DFT results

r2SCAN meta-GGA run on cubic SrRh4As12 [Im-3] finished: plasma energy = 2.2 eV, root mean square Fermi speed = 0.26 ×10⁶ m/s, coupling weighted logarithmic mean phonon energy = 18 meV, coupling weighted root mean square phonon energy = 20 meV, lambda times mean square phonon energy = 270 meV², phonon energy below which half of lambda lies = 18 meV
HSE06 hybrid DFT run on tetragonal barium triselenide [P-421m] finished: computed least direct gap = 1.99 eV, computed band gap with spin-orbit coupling = 1.84 eV [lab value: smallest direct gap = 1.7 eV (powder, optical absorption edge), band gap = 1.6 eV (powder, optical absorption edge)]